Calculated properties

## RbNaS (P4/nmm), ε_[001] = -1%, uniaxial
GGA-PBEsol results
a-axis length: 4.667 Å
lattice parameter c: 7.466 Å
crystal density: 2.870 g/cm^3
average nearest-neighbor distance: 2.966 Å
shortest center-to-vertex distance in the Rb coordination polyhedron: 3.292 Å
first-shell Rb bond distance (max.): 3.508 Å
measured: unstrained RbNaS (P4/nmm): a = 4.696, c = 7.559 Å (diffraction)